Computed values

[PBEsol] aluminum antimonide in No. 216: volume = 29 Å³ per atom [observed: volume = 28.86 Å³/atom (diffraction)]
[RPBE] ScYAl2N4 in No. 160: volume = 11 Å³ per atom
[r2SCAN] cesium arsenide in No. 194: volume = 49 Å³ per atom [observed: Cs3As (P63cm): volume = 46.77 Å³/atom (293 K, diffraction)]
[r2SCAN] thallium cadmium chloride in No. 62: volume = 27 Å³ per atom [observed: volume = 26.44 Å³/atom (diffraction)]
[PBE] RuIrBe2 in No. 225: volume = 11 Å³ per atom
[r2SCAN] Hf2OsB2 in No. 127: volume = 13 Å³ per atom
[r2SCAN+rVV10] YPtSi in No. 62: volume = 18 Å³ per atom
[r2SCAN+rVV10] CaCuAs in No. 194: volume = 20 Å³ per atom